DFT results

- V2SiTe4 in P2_1/c: r2SCAN+rVV10 hole effective mass at 18° from the normal to the bc plane 1.5 m0, effective mass of holes in the b direction 3.0 m0, hole effective mass at 18° from the c axis 3.6 m0
- CdHg4Se5 in I-4m2: r2SCAN+rVV10 11 component of the elastic stiffness tensor in Voigt notation 72.9 GPa, 12 component of the elastic stiffness tensor in Voigt notation 32.1 GPa, 13 component of the elastic stiffness tensor in Voigt notation 48.2 GPa, 33 component of the elastic stiffness tensor in Voigt notation 62.4 GPa, 44 component of the elastic stiffness tensor in Voigt notation 20.0 GPa, 66 component of the elastic stiffness tensor in Voigt notation 6.7 GPa
- Mo2TbCsO8 in Pccm: r2SCAN+rVV10 (remark: 4f levels left out) calculated bandgap energy 3.9 eV
- Li4Rb3KTe4 in I4mm: HISS electron effective mass m* 0.26 m0
- Pnnm InS(010) on R-3m KPrTe2(0001): r2SCAN+rVV10 with HSE06 band edges (remark: 4f levels left out) barrier height for holes going from InS to KPrTe2 -2.14 eV, barrier height for electrons going from KPrTe2 to InS -1.85 eV
- Nb2Ta9 in C2/m: r2SCAN DOS at EF with SOC 1.28 per eV per atom, cohesive energy Ec including the spin-orbit interaction 7.30 eV per atom
- MoVC(0001) slab in P3m1, Mo termination above C and, on the other side, V termination above C: r2SCAN averaged surface energy E_surf 2.71 J/m2, average of the principal surface stresses (mean of both faces, tension positive) 1.0 N/m
- CuV6O15 in P-1: r2SCAN+U ⟨V_Bader⟩(Cu) 12.6 Å^3, ⟨V_Bader⟩(V) 6.8 Å^3, ⟨V_Bader⟩(O) 13.7 Å^3
- CsCeTe4 in P4/nbm, at 300 K: r2SCAN+rVV10 median mean free path (MFP) of heat-conducting phonons 17 nm, median group velocity of heat-carrying phonons 1.6 km s⁻¹, τ_median of heat-conducting phonons 11 ps
- Si, v_Si-mediated Ga_Si diffusion, 1- charge state, unpaired electrons: 2: RPA+ on r2SCAN's orbitals (remark: The program warned of lost_moment; this method missed its lab check) migration energy barrier for 3D percolation 1.14 eV
- Nb2FeCa2O8 in C2/c: r2SCAN+U Curie-Weiss temperature θCW 7.0 K
- 15R-ZnS, point defect In_Zn, on the 3a site, fractional coordinates 0, 0, 0.4: r2SCAN with HSE06 band edges number of unpaired spins in charge state +1 0.00, number of unpaired spins in charge state 0 1, number of unpaired spins in charge state -1 0.00
- PdF4 in Fdd2, biaxial ε∥ = +1.6%, (001) plane: PBEsol calculated Eg (direct) 0.838 eV
- MnBiBa2S5 in Cmc2_1: r2SCAN+rVV10 spacing between the uppermost valence band and the next one of like spin 0.00 eV
- WPtCsO6 in Imma: r2SCAN total magnetic moment per atom 0.0 μB per atom
- AlAg2MgBa in I-4m2, uniaxially strained by -1% along [110]: PBEsol electronic DOS in a window of about ±0.2 eV centered on the Fermi energy 0.562 states/eV per atom, strain energy 0.227 meV atom⁻¹, uniaxial stress (tension positive) -0.373 GPa
- CH3O3PPb in R-3: HSE06 calculated bandgap energy 5.3 eV
- PuPb2O5 in C2/m: r2SCAN total magnetic moment per atom 0.0 μB per atom
- RuCo2Sc8 in C2/m: r2SCAN n(Sc 3d) per atom summed over filled states 1.9, DOS-weighted average of E − EF over occupied Sc 3d states -1.42 eV, n(Co 3d) per atom summed over filled states 8.0, DOS-weighted average of E − EF over occupied Co 3d states -1.49 eV, n(Ru 4d) per atom summed over filled states 7.6, DOS-weighted average of E − EF over occupied Ru 4d states -2.13 eV
- SrN2O6 in Pa-3, ion: H, by: interstitial, directions: 3: a search for hops corrected in HSE06 (with a learned potential, which alone relaxed some or all structures) energy barrier for interstitial hydrogen migration in three dimensions with the HSE06 hybrid functional 0.39 eV
- LaInO3(100) (orthorhombic perovskite type) covered by In(101): r2SCAN+rVV10 (remark: this method failed a lab check: a work of adhesion's change between two substrates) ideal work of separation 1.00 J/m2, metal–substrate work of adhesion Wa (not exceeding 2σ_metal) 1.00 J/m2, Young's contact angle 21 deg
- Al2MnO4 spinel: PBE isotropic shear modulus 75.1 GPa, E_iso 198 GPa, Poisson's ratio (polycrystalline average) 0.316, elastic constant C11 253 GPa, elastic constant C12 143 GPa, elastic constant C13 143 GPa; vs expt.: shear modulus = 88.7 GPa (single crystal, Brillouin scattering), C11 = 271.3 GPa (single crystal, Brillouin scattering), C12 = 164.8 GPa (single crystal, Brillouin scattering)
- PtS6Cl2 in P-1: r2SCAN+rVV10 shifted to the HSE06 gap real part of the refractive index at 589 nm with the electric field 5° off the a axis 2.15, n (λ = 589 nm, E at 31° to c) 2.59, refractive index at 589 nm for light polarized at 54° to b 2.82
- AuMoZr6 in I4/mmm: r2SCAN DOS at EF with SOC 0.95 per eV per atom
- KCaAlH6 in P312: r2SCAN closest Al–H contact distance 1.76 Å, closest Ca–H contact distance 2.20 Å, closest K–H contact distance 2.69 Å
- VLa2Te4 in P2_1/m: r2SCAN+rVV10 ρ_calc 6.43 g/cm3, decomposition energy (negative if stable) 38 meV atom⁻¹, cohesion energy 4.83 eV per atom, N(EF) 0.05 per eV per atom
- Zr2Co2Al in P4/mbm: r2SCAN resistivity × MFP, worst axis 19.4 ×10⁻¹⁶ Ω m²
- CBrN in R3m, lattice parameters set to CIN values: r2SCAN+D3(BJ) bulk modulus K 3 GPa
- Ag2ZnSnS4 in I-42m, Ag on Zn's site: HSE06 acceptor ionization energy (0/-) 0.26 eV, (0/-) acceptor level below the conduction band 1.08 eV
- AlB3N3P in Cm: HSE06 calculated Eg (direct) 2.003 eV
- NaGeSbO5 in C2/c: r2SCAN calculated smallest same-k valence-to-conduction gap with SOC 3.03 eV
- In2AlTe2S2 in Cm: r2SCAN average nearest-neighbor distance at the 3-coordinate Al site 2.509 Å